Simulation summary

CaHg₂Zn₂Se₅ (I-4m2); PBEsol; electron effective mass 0.07 m₀
AgTiO(AsO₄) (C2/c), electron transport; HSE06 with spin–orbit coupling; maximum PF/τ at 300 K with a Seebeck coefficient of at least 100 μV/K in magnitude 10 ×10¹⁰ W/(m K² s)
2H-tungsten diselenide (P6₃/mmc); r²SCAN+rVV10; thermal pressure coefficient along the a axis at 300 K 1.7 MPa/K; compressive thermal stress along b per unit temperature rise in a fixed cell at 300 K 1.7 MPa/K; temperature derivative of thermal pressure in the c direction at 300 K 0.60 MPa/K
Pnma SrZnO2(001) on P63/mmc WSe2(0001); r²SCAN+rVV10; interfacial work of separation 0.531 J/m2; shortest interatomic distance across the interface 3.00 angstrom; interface dipole barrier -0.132 eV
Ca4ZnO5 (I4), +1.8% shear strain between [001] and [110]; MACE-MPA-0+D3(BJ) (machine-learned potential); lowest optical phonon frequency at Γ (imaginary shown as negative) 115.7 1/cm
cuprous cyanide (P6mm), (11-20) in-plane biaxial strain of +1.2%; BLYP (remark: doubtful: it relaxed to a cell whose proportions differ from the given one's by over 8%); volume per atom 19.8 Å³ per atom
Ag2TeS3 (Cc), Te on Ag's site, site 4a at 0.0 0.28 0.46; r²SCAN with HSE06 band edges (remark: further charges may be stable); 0–0 transition energy for electron capture starting from charge state +1 1.18 eV; relaxation energy E_rel (electron capture, initial charge +1) 0.72 eV; avg. phonon energy (e⁻ capture at q = +1) 15 meV; classical activation energy for non-radiative electron capture by a centre of charge +1 0.07 eV; emission peak energy for radiative electron capture in charge state +1 0.46 eV; PL FWHM (300 K, electron capture, initial charge +1) 0.46 eV
LiZrPtGa (F-43m), (001) in-plane biaxial strain of +3%; r2SCAN; volume per atom 16.1 Å³ per atom
Sc₅HfCu₆ (Cmmm); r2SCAN; electric field gradient V_zz at Hf 1.11 ×10²¹ V/m²; asymmetry parameter of the electric field gradient at Hf 0.97; Hf quadrupolar coupling constant C_Q (absolute value) 90.3 MHz; highest NQR transition frequency for Hf 17.4 MHz
K2CoCl4F2 (C2/m); HSE06; computed band gap 1.77 eV
C₂H₃AgN₆O₂ (P2₁/c); r²SCAN+rVV10; E_above_hull 533 meV/atom; cohesive energy E_c 4.22 eV per atom; theoretical density 3.07 g cm⁻³
Pt₇Ag₄ (C2/m); r2SCAN; imaginary part of the interband dielectric function at 3 eV 9.7; imaginary part of the interband dielectric function at 5 eV 4.8
YAuO (P4/nmm); r2SCAN; Y 4d projected DOS at the Fermi level (states/eV per Y atom) 0.036; Au 5d projected DOS at the Fermi level (states/eV per Au atom) 0.013; O 2p projected DOS at the Fermi level (states/eV per O atom) 0.014
alpha-lithium nitride; r²SCAN0; volume per atom 10.7 Å³ per atom [expt.: volume = 11.36 Å³/atom (diffraction)]
Ba₃ZnO₄ (R-3c); r2SCAN; C11 138 GPa; C12 59.5 GPa; C13 51.8 GPa; C33 104 GPa; C44 33.0 GPa; C14 10.6 GPa
MnPd₁₄Sb (P4/mmm); r2SCAN; Mn 3d projected DOS at the Fermi level (states/eV per Mn atom) 0.13; Pd 4d projected DOS at the Fermi level (states/eV per Pd atom) 1.02; Sb 5s projected DOS at the Fermi level (states/eV per Sb atom) 0.10; Sb 5p projected DOS at the Fermi level (states/eV per Sb atom) 0.33
RbGaUBr₆ (P-31c); r²SCAN+U; volume per atom 41.0 Å³ per atom
LaNiCuP₂ (I-4m2); r2SCAN; C11 225 GPa; C12 52.1 GPa; C13 86.2 GPa; C33 114 GPa; C44 45.0 GPa; C66 54.6 GPa
ZrRuAl3 (Pm-3m); r2SCAN; ħω_p 2.44 eV; root-mean-square Fermi velocity 2.99 ×10⁵ m/s; product of electrical resistivity ρ and carrier mean free path λ 28.3 ×10⁻¹⁶ Ω m²
YBiV₂O₈ (I-4m2), holes; r²SCAN with spin–orbit coupling; maximum S²σ/τ at 300 K 9.5 ×10¹⁰ W/(m K² s); maximum S²σ/τ at 600 K 21 ×10¹⁰ W/(m K² s); maximum S²σ/τ at 900 K 27 ×10¹⁰ W/(m K² s)
ScAsS₄ (I-4); HSE06; hole effective mass (harmonic mean over directions) 1.833 m₀
Y2Ni2Te (P-6m2); r2SCAN; colour parameter L* 69; CIELAB a* (+ red, − green) 0.00; color parameter b* -2; C* (CIELAB color) 2
Sr₂Ru₂P₂N (C2/m); r2SCAN; ruthenium 4d occupation number per atom 7.3; centroid of the occupied Ru 4d PDOS (E_F = 0) -3.46 eV; phosphorus 3p occupation number per atom 3.9; centroid of the occupied P 3p PDOS (E_F = 0) -4.15 eV; nitrogen 2p occupation number per atom 4.2; centroid of the occupied N 2p PDOS (E_F = 0) -5.03 eV
KAgPuSeS₂ (P2₁/m); r²SCAN+rVV10; density of states at the Fermi energy including spin-orbit interaction 0.35 per eV per atom
Ba₂ScGaO₅(011) (Imma), outermost layer half a plane of Sc, subsurface O, from the bulk band edges; HSE06; surface EA -0.12 eV
Al₂Ga₂SbAs₃ (Pmm2), (001) in-plane biaxial strain of +0.75%; HSE06; volume per atom 24.6 Å³ per atom
TaNbC2 (P2/m), neutral C vacancy (site 3 of 4), 24-atom cell; r2SCAN; mean radial displacement of the defect's first coordination shell (positive outward) 0.055 angstrom; largest displacement of a host atom 0.072 angstrom
Co₅MnS₈ (F-43m); r2SCAN; Pugh's ratio B/G 1.87; longitudinal acoustic velocity 6.26 km/s; S-wave velocity V_S 3.50 km/s; mean sound speed 3.89 km/s; Debye temperature θ_D 464 K; lower limit of lattice thermal conductivity 1.2 W/(m·K)
R32 Ni3Se2(10-11) on I-42d MgSiAs2(001); r²SCAN+rVV10 with HSE06 band edges (remark: this method failed a lab check: a barrier's change between two metals on one substrate); E_c − E_F at the interface 1.26 eV; E_F − E_v at the interface 0.50 eV
Mn3Se4 (P-1), (011) surface, ending in Se over Mn; r2SCAN; on-site magnetic moment μ of the outermost Mn atoms 3.94 Bohr magnetons
neodymium iodate (P2₁/c), S-for-O substitution (S_{O}), Wyck. 4e, frac. coords [0.33, 0.59, 0.88]; HSE06 (remark: 4f levels left out); (4+/3+) defect level above the top of the valence band 1.42 eV; (4+/3+) defect level below the bottom of the conduction band 3.48 eV; (3+/0) defect level above the top of the valence band 1.58 eV; (3+/0) defect level below the bottom of the conduction band 3.33 eV
monoclinic ReO2 (P21/c); r2SCAN; volume per atom 10.8 Å³ per atom [expt.: ReO2 (Pbcn): volume = 10.41 Å³/atom (diffraction)]